DFT results

We ran PBE on Sr₂HfTiO₆ in P4/m and found that its harmonic average of the effective mass of holes over crystal directions is 1.251 m_e.

We ran r²SCAN on NaBF₄ in Pmn2₁ and found that its net spin moment is 0.0 μB/atom.

We ran r²SCAN+rVV10 on Tl₂Ag₂ICl₃ in Fmm2 and found that its crystallographic density D_x is 6.67 g/cm^3, its ΔE vs. competing phases is 26 meV per atom and its cohesive energy of the solid is 2.87 eV atom⁻¹.

We ran r²SCAN+U on CrVO₃(OH) in Pc and found that its net spin moment is 0.6 μB/atom.

We ran PBE on V₂Cr₂Si₃B₂ in Cmmm and found that its maximum local magnetic moment is 1.17 μ_B, its magnetic polarization J is 0.00 T, its unsigned degree of spin polarisation at E_F is 0.0 % and its energy by which FM order is favored over the best competing order is -23 meV per magnetic atom.

We ran r²SCAN on Fe(OH)2F in Cc and found that its crystallographic density D_x is 3.61 g/cm^3, its ΔE vs. competing phases is 11 meV per atom and its cohesive energy of the solid is 4.22 eV atom⁻¹.

We ran r²SCAN on LiCaSi in Immm and found that its net spin moment is 0.1 μB/atom.

When BaAgAs in P6₃/mmc ((101̄0) plane strained biaxially by -3%) is calculated with MACE-MPA-0 (machine-learned potential), the mean atomic volume is 27 Å3/atom. In the lab, unstrained BaAgAs (P63/mmc) shows a volume of 27.32 Å³/atom (diffraction).

When wurtzite ZnSe is calculated with PBEsol, the wavenumber of the lowest-lying optical phonon at the Brillouin zone centre (negative if imaginary) is 51.21 1/cm, the average κ_L at 300 K is 17.15 W/m-K, the 300 K lattice thermal conductivity (LTC) transverse to the c axis is 16.84 W/m-K, the lattice thermal conductivity in the c direction at 300 K is 17.76 W/m-K and the average lattice thermal conductivity of the isotopically pure crystal at 300 K is 17.92 W/m-K. Experiment gives ZnSe (F-43m) a thermal conductivity of 18 W/(m K) (300 K, CVD material). Experiment gives ZnSe (cubic, F-43m) a thermal conductivity of 18 W/(m K) (single crystal).

When a freestanding sheet of Na₂H₆SnO₆ in R3̄ (2L) is calculated with PBE+D3(BJ), the cleavage energy E_cl is 0.5 J m-2.

We ran HSE06 on Cs2TlScF6 in P21/c and found that its calculated band gap is 6.4 eV.

When MgHgTe₂ in P4/mmm is calculated with PBEsol+D3(BJ), the density of states within about 0.2 eV of the Fermi energy is 0.346 states/eV per atom.

We ran perturbation theory (r²SCAN) on wurtz-stannite Cu₂MgSiS₄ and found that its electronic dielectric constant supplied to AMSET is 6.0.

When the (100) surface of VReSi4 in C2/m (19.1 Å film) is calculated with revPBE (remark: doubtful: it includes the strain energy of another functional's geometry), the surface energy σ is 2.2 J m-2.

When Y₂InAs in R3̄m (without spin polarization) is calculated with r²SCAN, the formation energy is -1.1 eV atom⁻¹.

We ran PBEsol on K₂PdC₂ in P3̄m1 (uniaxially strained by +1.5% along [0001]) (remark: doubtful) and found that its harmonic average of the effective mass of holes over crystal directions is 0.799 m_e.

When Ga₂AlP₂As in P3m1 is calculated with GFN1-xTB (tight binding), the mean atomic volume is 22 Å3/atom.

We ran PBEsol on AlAg in P4/nmm and found that its wavenumber of the lowest-lying optical phonon at the Brillouin zone centre (negative if imaginary) is 72.75 1/cm.

When (PH₄)(HF₂) in P4̄2₁m (compare: mixture) is calculated with PBEsol against the same mixture, the E(compound) − E(competing-phase mixture) in PBEsol is -1 meV per atom.

We ran r²SCAN on RbAsO₂ in I4̄ (temperature: 300) and found that its max. principal κ_L (300 K, BTE, r2SCAN) is 0.63 W/m-K, its smallest principal value of the lattice thermal conductivity tensor at 300 K from the Boltzmann transport equation with r²SCAN is 0.62 W/m-K, its κ_L anisotropy (max/min) at 300 K from the r²SCAN phonon BTE is 1.01 and its isotropic average of the lattice thermal conductivity tensor at 300 K without isotopic disorder (phonon Boltzmann equation, r2SCAN meta-GGA) is 0.63 W/m-K.

When La₂SbBr₂ in P3̄m1 is calculated with r²SCAN+rVV10, from the Fermi surface, the direction-averaged plasma frequency is 2.78 eV.

When PdPt2I6 in P21/c is calculated with HSE06, the calculated smallest valence-to-conduction band separation at the same k-point is 1.89 eV.

When bct Sn in I4/mmm is calculated with WC, the density of states within about 0.2 eV of the Fermi energy is 0.532 states/eV per atom, the average electron speed at the Fermi level is 15.41 10⁵ m/s, the direction-averaged Drude plasma frequency is 11.43 eV, the unscreened plasma energy in the basal plane is 11.67 eV, the Drude plasma frequency for light polarized along c is 10.92 eV and the bulk resistivity × MFP, directional mean is 5.974 10⁻¹⁶ Ω m².

We ran PBE on ReOs in Pmma and found that its crystallographic density D_x is 21.44 g/cm^3, its cohesive energy of the solid is 8.22 eV atom⁻¹ and its DOS at the Fermi level is 0.69 per eV per atom.

When alpha-GeTe in R3m (-3% biaxial strain in the (0001) plane, other dimensions held) is calculated with r²SCAN, the wavenumber of the lowest-lying optical phonon at the Brillouin zone centre (negative if imaginary) is 118.4 1/cm.

When RbLiY2Te4 in R-3m is calculated with HSE06, the calculated band gap is 1.9 eV.

We ran r²SCAN on Cu₂VO₄ in I4₁/amd and found that its maximum local magnetic moment is 0.41 μ_B, its magnetic polarization J is 0.15 T, its unsigned degree of spin polarisation at E_F is 100 % and its energy by which FM order is favored over the best competing order is 7 meV per magnetic atom.

We ran r²SCAN+rVV10 on LiInGeS₄ in Imma and found that its mean atomic volume is 20 Å3/atom.

When KBS₂ in C2/c is calculated with r²SCAN, the crystallographic density D_x is 2.13 g/cm^3, the ΔE vs. competing phases is 64 meV per atom and the cohesive energy of the solid is 4.19 eV atom⁻¹.

When WNb in Pm3̄m is calculated with PBEsol (remark: without LO-TO splitting), the maximum zone-center phonon frequency (no LO-TO splitting) is 237 1/cm.

We ran PBEsol on La₆Pb₂HO in Fm3̄m and found that its crystallographic density D_x is 8.22 g/cm^3 and its DOS at the Fermi level is 1.30 per eV per atom.

When antifluorite Mg₂Sn in Fm3̄m is calculated with PET-OMAD-S (machine-learned potential) (remark: without LO-TO splitting), the maximum zone-center phonon frequency (no LO-TO splitting) is 210 1/cm. Experimentally, Mg2Sn (Fm-3m) has a highest zone-centre phonon of 221 cm⁻¹ (antifluorite, ceramic, 300 K, Raman spectroscopy).